| compound | space group | case | theory | remark | result | experiment |
|---|---|---|---|---|---|---|
| Mg$_3$Rh$_4$Ga | R$\bar{3}$m, rhombohedral | - | r2SCAN meta-GGA | - | elastic constant (C11) 254 GPa; elastic constant (C12) 99.5 GPa; elastic constant (C13) 89.7 GPa; elastic constant (C33) 266 GPa; elastic constant (C44) 70.3 GPa; elastic constant (C14) -8.7 GPa | - |
| Mn$_2$Ni$_3$Zn | P4/mmm, tetragonal | - | r2SCAN meta-GGA | - | magnetisation 1.58 T; spin polarisation at Fermi level -10 % | - |
| MgBeTe2 | P-4m2 | electrons | HSE06 + SOC | - | Seebeck coefficient at 600 K (doping 1e+18 per cm³) -613 μV/K; Seebeck coefficient at 600 K (doping 1e+19 per cm³) -416 μV/K; Seebeck coefficient at 600 K (doping 1e+20 per cm³) -226 μV/K; Seebeck coefficient at 600 K (doping 1e+21 per cm³) -83 μV/K | - |
| C$_{16}$H$_{13}$NO$_4$S | P$\bar{1}$, triclinic | - | r2SCAN+rVV10 | - | mean electron mass 3.90 electron masses | - |
| Ti$_2$FeCoSb$_2$ | R3m, rhombohedral | neutral Sb-on-Co antisite defect, 24-atom host supercell | r2SCAN+rVV10 | - | density of states within about 0.4 eV of the Fermi level 0.325 states/eV per atom; net spin moment of the cell 0.000 μB; largest spin moment on one atom 0.000 μB | - |
| CuAm$_3$GeS$_7$ | P6$_3$, hexagonal | - | r2SCAN meta-GGA | - | volume 21.5 Å³ per atom | - |
| Ag₂CoMnCl₆ | R3, rhombohedral | - | HSE06 hybrid DFT | - | sizes of the largest moments within atomic spheres (Mn) 4.49 μB; sizes of the largest moments within atomic spheres (Co) 2.68 μB | - |
| RbKSb₂S₄ | C2 | (100)-oriented surface, t_film = 11.4 Å | HSE06 hybrid DFT | - | surface energy 0.22 J/m² | - |
| sylvanite (AgAuTe$_4$) | - | - | r2SCANh | - | energy of formation -0.10 eV per atom | - |
| Nb$_3$O$_7$F | Cmmm, orthorhombic | - | r2SCAN + SOC | - | valence spin splitting 0.00 meV; valence spin splitting coefficient α 0.00 eV Å; conduction spin splitting 0.00 meV; conduction spin splitting coefficient α 0.00 eV Å | - |
| V$_2$SSe$_3$ | Pmn2$_1$, orthorhombic | biaxially strained by -1.5% in the (001) plane | PBEsol+DMFT | - | largest lasting moment of a d shell in the paramagnet 0.618 μB; largest instantaneous moment of a d shell 1.907 μB; mass enhancement of the quasiparticles 1.566 | - |
| BiN2F5 | Immm | electrons | r2SCAN + SOC | - | Seebeck coefficient at 300 K (doping 1e+18 per cm³) -563 μV/K; Seebeck coefficient at 300 K (doping 1e+19 per cm³) -366 μV/K; Seebeck coefficient at 300 K (doping 1e+20 per cm³) -180 μV/K; Seebeck coefficient at 300 K (doping 1e+21 per cm³) -60 μV/K | - |
| Tb$_5$Si$_3$C | P6$_3$/mcm, hexagonal | - | r2SCAN meta-GGA | - | unscreened plasma energy of free electrons 1.90 eV; least unscreened plasma energy over polarisations 1.15 eV; lowest plasmon 14.81 eV; sunlight absorbed by an opaque piece 53 %; daylight through a 10 nm film 28 %; width of hyperbolic range 0.00 eV | - |
| Nb$_2$VRh | P4/mmm, tetragonal | - | HSE06 hybrid DFT | - | density of states within about 0.2 eV of the Fermi level 0.604 states/eV per atom; mean Fermi velocity 3.709 10⁵ m/s | - |
| Y$_3$AsSe$_2$ | P$\bar{3}$m1, trigonal | - | r2SCAN meta-GGA | - | shear modulus 48.1 GPa; Young's modulus 121 GPa; Poisson ratio 0.25; density 5.71 g/cm³; hydrostatic bulk modulus 82.0 GPa; universal anisotropy index 1.3 | - |
| CaTiH$_5$ | Imma, orthorhombic | - | r2SCAN+D3(BJ) | - | density of states within about 0.4 eV of the Fermi level 0.143 states/eV per atom; spin polarisation near the Fermi level 71.51 %; largest spin moment on one atom 0.556 μB | - |
| C$_{17}$H$_{16}$ClNO | P2$_1$, monoclinic | - | HSE06 hybrid DFT | - | calculated band gap 3.94 eV | - |
| Zn$_4$Te$_3$Se | Cm, monoclinic | - | MACE-MPA-0 (machine-learned potential) | - | Poisson's ratio (Hill average) 0.238; longitudinal speed of sound in a polycrystal 2.317 km/s; transverse speed of sound in a polycrystal 1.359 km/s; elastic Debye temperature 140.7 K | - |
| Sr$_{18}$Co$_{12}$O$_{35}$ | P1, triclinic | - | r2SCAN+U | - | energy of formation -2.28 eV per atom | - |
| FrFeS$_2$ | C2/c, monoclinic | - | r2SCAN+rVV10 | - | largest spin moment within a sphere 3.28 μB | - |
| NiTiO$_3$ | R3, rhombohedral | - | DFT (PBEsol) | doubtful: the cell isn't fully relaxed | net moment 0.40 μB per atom | NiTiO3 (R-3): saturation moment per atom = 0.446 μB (in a saturating field, 1.5 K, pulsed-field magnetisation) |
| P63/m Nb3Te4(10-10) on P-4m2 HgCdTe2(100) [zincblende (110)] | - | - | r2SCAN+rVV10 | this method failed a lab check: work of separation | work of separation 0.748 J/m² | - |
| Rb$_2$Pt(CO$_3$)$_2$ | C2/m, monoclinic | - | r2SCAN meta-GGA | - | electron density of states mass 4.1 m_e; effective density of conduction states at 300 K 2.1e+20 per cm³; distance to the next conduction band 2.97 eV; hole mass 3.3 m_e; hole density of states mass 11 m_e; effective density of valence states at 300 K 9.5e+20 per cm³ | - |
| Sc$_3$Rh$_4$Al | R$\bar{3}$m, rhombohedral | - | r2SCAN meta-GGA | - | energy of formation -1.10 eV per atom | - |
| BaHgS$_2$ | Pmc2$_1$, orthorhombic | - | r2SCANh | - | calculated least direct gap 2.05 eV; calculated band gap with spin-orbit coupling 1.99 eV; density 5.88 g/cm³; energy above competing phases -32 meV/atom | density = 5.92 g/cm³ (measured density) |
| MgNi$_4$O$_8$ | R$\bar{3}$m, rhombohedral | - | r2SCAN+U | - | mean Bader basin volume (Mg) 4.4 Å³; mean Bader basin volume (Ni) 7.3 Å³; mean Bader basin volume (O) 12.5 Å³ | - |
| Y$_2$W$_4$Zn$_3$C$_3$ | C2/c, monoclinic | - | r2SCAN meta-GGA | - | plasma frequency 2.35 eV; rms Fermi velocity 2.59 ×10⁵ m/s; resistivity times mean free path 25.2 ×10⁻¹⁶ Ω m²; lowest plasma frequency 1.89 eV; highest plasma frequency 2.61 eV; resistivity times mean free path along best axis 20.3 ×10⁻¹⁶ Ω m² | - |
| Ti3Hf3C4 | P3m1 | - | MACE-MPA-0 (machine-learned potential) | - | lowest optical phonon at the zone centre (negative if imaginary) -41.49 cm⁻¹ | - |
| AgBi3 | Cmce | - | r2SCAN+rVV10 | - | energy of formation 0.16 eV per atom | - |
| Y$_8$Si$_3$PTe$_4$ | R$\bar{3}$m, rhombohedral | - | r2SCAN+rVV10 | - | states at Fermi level with spin-orbit coupling 0.18 per eV per atom | - |
| monoclinic As2Se3 | P21/c | Se vacancy, site 4e at 0.13 0.62 0.6 | r2SCAN+rVV10 with HSE06 band edges | further charges may be stable | zero phonon line (electron capture at charge +2) 1.47 eV; relaxation energy (electron capture at charge +2) 0.55 eV; mean phonon energy (electron capture at charge +2) 9 meV; lower bound on the Huang Rhys factor (electron capture at charge +2) 62.0; classical barrier to nonradiative capture (electron capture at charge +2) 0.38 eV; emission peak if radiative (electron capture at charge +2) 0.92 eV | - |
| O$_{0.6667}$Te$_{0.3333}$ glass | - | O interstitial, site-averaged | HSE06 hybrid DFT | this method failed its lab check; a learned potential made the glass; only 2 of 6 sites gave a value | effective correlation energy U (charge 0) 1.45 eV | - |